InCd4Rh6Mn (Amm2, no. 38) was studied in r²SCAN, where its magnetic moment equals 0.39 μB per atom.

Ga2Rh4CrMg (P4/mmm, no. 123) was studied in r²SCAN, where its magnetic moment equals 0.00 μB per atom.

Co2Ni3Al3 (Amm2) (at 2.5 GPa) was studied in BEEF-vdW, where its magnetic moment equals 0.15 μB per atom.

TaMn2AlB4 (Pmmm) was studied in DFT-LDA, where its magnetic moment equals 0.19 μB per atom.

Within DFT-LDA, RuCaSrBaO6 (I-4, no. 82) is found to have a magnetic moment of 0.17 μB per atom.

CrCoY2O6 (R-3, no. 148) was studied in WC, where its magnetic moment equals 0.30 μB per atom.

Within r²SCAN, SiAs2Se5 (C2/m, no. 12) is found to have a magnetic moment of 0.00 μB per atom.

GaErRb2F6 (Fm-3m, no. 225) was studied in r2SCAN+rVV10 (remark: 4f moments left out), where its magnetic moment equals 0.00 μB per atom.

In experiments on Sn2Fe3 (R-3m), the net moment is 1.18 μB/atom (roughly, at 5 K). kagome Sn2Fe3 was studied in r²SCAN, where its magnetic moment equals 1.46 μB per atom.

FeCoPt2 (P4/mmm) was studied in r²SCAN, where its magnetic moment equals 1.50 μB per atom.

MnHg4Se2Te3 (Imm2, no. 44) was studied in DFT-LDA (remark: not the ground state), where its magnetic moment equals 0.49 μB per atom.

NiMn2Fe3 (C2/m, no. 12) (pressurized to 9 GPa) was studied in r²SCAN (remark: doubtful), where its magnetic moment equals 0.57 μB per atom.